First-principles data

- rhombohedral InNa2CsCl6 (R3): LDA (remark: doubtful) hole mass (harmonic mean over directions) 2.205 m_e
- orthorhombic RhCaSr2 (Cmcm): r²SCAN+rVV10 interband ε2 (3 eV) 6.1, interband ε2 (5 eV) 2.4
- AcTeF (P63/mmc): r²SCAN+rVV10 energy above hull 0.0 meV/atom, cohesive energy 5.58 eV/atom, density 7.89 g/cm³, formation energy with spin-orbit coupling -3.166 eV/atom
- rhombohedral Zr8C5N3 (R-3m): r²SCAN permittivity at 633 nm (ε1) 2.7, permittivity at 633 nm (ε2) 4.3
- cubic Pt7Ta (Fm-3m): LDA (remark: doubtful: it includes the strain energy of another functional's geometry) formation energy -0.3 eV per atom
- Ca3Pt3Ge (C2/m): r²SCAN unscreened plasma energy of free electrons 3.30 eV, least unscreened plasma energy over polarisations 2.23 eV, lowest plasmon 10.63 eV, plasmonic quality −ε1/ε2 at 633 nm 0.17, sunlight absorbed by an opaque piece 45 %, daylight through a 10 nm film 36 %
- cubic BP: revTPSS elastic constant C33 341 GPa, elastic constant C44 188 GPa, elastic constant C66 188 GPa; vs expt.: C44 160 GPa (293 K)
- AgCrF4 (Pmna): r²SCAN+U shifted to the HSE06 gap refractive index at long wavelengths 1.65, electronic permittivity 2.71, refractive index at 589 nm 1.67, birefringence at long wavelengths 0.067, birefringence at 589 nm 0.075, Abbe number 43
- FeCo4Mn (P3m1): r²SCAN density of states within about 0.2 eV of the Fermi level 1.022 states/eV per atom, spin polarisation near the Fermi level -72.52 %, largest spin moment on one atom 3.481 μB
- tetragonal MoIn31O32 (P4mm): r²SCANh theoretical band gap 1.1 eV
- hexagonal Nb4GeSiC2 (P-6m2): r²SCAN (remark: metallic, and in good metals electrons carry most of the heat) electronic thermal conductivity by Wiedemann Franz at 300 K 34 W/(m K), bulk over shear modulus 1.89, longitudinal sound speed 7.02 km/s, transverse sound speed 3.91 km/s, mean sound speed 4.36 km/s, Debye temperature 536 K, minimum lattice thermal conductivity 1.4 W/(m K)
- HfNbNi2 (R3m): r²SCAN (remark: the magnetic order is undecided) largest atomic moment 0.14 μB, magnetisation 0.02 T, size of the spin polarisation at Fermi level 0.00 %, lead of parallel spins over the best other order 1 meV per magnetic atom
- tetragonal SnVHf (I4/mmm): PBEsol formation energy -0.2 eV per atom
- MoSi2-type AlCr2, -0.8% biaxial strain in the (110) plane: MACE-MPA-0 (machine-learned potential) lowest optical phonon at the zone centre (negative if imaginary) 174.5 cm⁻¹
- monoclinic Bi2GaBa (C2/c): r²SCAN+rVV10 unscreened plasma energy of free electrons 3.29 eV, least unscreened plasma energy over polarisations 2.33 eV, lowest plasmon 10.83 eV, sunlight absorbed by an opaque piece 48 %, daylight through a 10 nm film 19 %, width of hyperbolic range 0.00 eV
- melt-quenched amorphous Al0.61Ti0.24Hf0.15O1.695: r²SCAN+rVV10 (remark: a learned potential made the glass) density 4.619 g/cm³, Young's modulus 148.111 GPa, mean coordination of the cations 5.205, mean bond length 1.906 Å, formation energy -3.319 eV/atom
- monoclinic Bi2CaO4 (C2/m): r²SCAN+rVV10 field gradient Vzz (Ca) 4.83 ×10²¹ V/m², field gradient's asymmetry (Ca) 0.74, quadrupole coupling size (Ca) 4.76 MHz, highest NQR line (Ca) 0.960 MHz, field gradient Vzz (Bi) -55.0 ×10²¹ V/m², field gradient's asymmetry (Bi) 0.31
- triclinic CuMg2P2O8 (P-1), at 600 K: r²SCAN lattice thermal conductivity within one 100 nm grain (a) 5.5 W/(m K), lattice thermal conductivity within one 100 nm grain (b) 4.4 W/(m K), lattice thermal conductivity within one 100 nm grain (c) 4.0 W/(m K)
- orthorhombic SnVTa (Imma), on the lattice of TaVGa: MACE-MPA-0 (machine-learned potential) lowest optical phonon at the zone centre (negative if imaginary) 44.39 cm⁻¹
- kagome FeSn (P6/mmm): r²SCAN highest phonon frequency 264 cm-1, mean phonon frequency 159 cm-1, Debye temperature of the mean phonon frequency 304 K, widest phonon gap 0 cm-1, zero point energy 29.5 meV/atom, isochoric specific heat at 298 K 0.270 J/(g K); vs expt.: Debye temperature 311 K (calorimetric, low-temperature heat capacity)
- tetragonal CuHfSi2 (P4/nmm): PBEsol with spin–orbit coupling resistivity at 300 K (a) 18 μΩ cm, resistivity at 300 K (c) 28 μΩ cm
- Li2BeI4 (I-42m): HSE06 theoretical least direct gap 5.31 eV, theoretical band gap with spin-orbit coupling 4.95 eV
- cubic ordered MgSe0.75S0.25 (Pm-3m): r²SCAN shifted to the HSE06 gap refractive index at long wavelengths 2.37, electronic permittivity 5.62, refractive index at 589 nm 2.47, Abbe number 19, onset of direct absorption at 1 per μm 3.93 eV, theoretical onset above band gap 1.13 eV
- Bi2Cu2Se5 (R-3m): r²SCAN+rVV10 density 6.99 g/cm³, energy above competing phases 23 meV/atom, cohesive energy 3.29 eV/atom, states at Fermi level 0.23 per eV per atom
- cubic Sn2Ir (Fm-3m): r²SCAN mean ε2 of the transitions between bands from 800 to 2500 nm 22.3, mean absorption of a small sphere in water from 700 to 1350 nm 6.9 μm² per μm³, mean absorption of a small sphere in water from 400 to 700 nm 20.0 μm² per μm³
- monoclinic H6InGaN2F6 (Cm): r²SCAN volume 10 Å³ per atom
- Pt3Ga7 (Im-3m): r²SCAN interband ε2 (3 eV) 15, interband ε2 (5 eV) 8.1
- tetragonal FeMn3 (I4/mmm): r²SCAN states at the Fermi level per eV per atom of its element (Mn 3d) 0.38, states at the Fermi level per eV per atom of its element (Fe 3d) 0.49
- Y4MgAl2 (R-3m): r²SCAN log moment slope with log volume -0.10, hydrostatic bulk modulus 50.8 GPa
- tetragonal PtTa4Si (P4/mcc): r²SCAN unscreened plasma energy of free electrons 2.72 eV, least unscreened plasma energy over polarisations 2.48 eV, lowest plasmon 18.43 eV, sunlight absorbed by an opaque piece 43 %, daylight through a 10 nm film 17 %, width of hyperbolic range 0.00 eV
- tetragonal CdBeSi2P4 (I-4), H interstitial (H_i): HSE06 transition level above valence band (+1/-1) 1.41 eV, transition level below conduction band (+1/-1) 0.65 eV
- orthorhombic PdLa3O (Pnma): r²SCAN states at the Fermi level per eV per atom of its element (La 5d) 0.89, states at the Fermi level per eV per atom of its element (La 4f) 0.094, states at the Fermi level per eV per atom of its element (Pd 4d) 0.18, states at the Fermi level per eV per atom of its element (O 2p) 0.037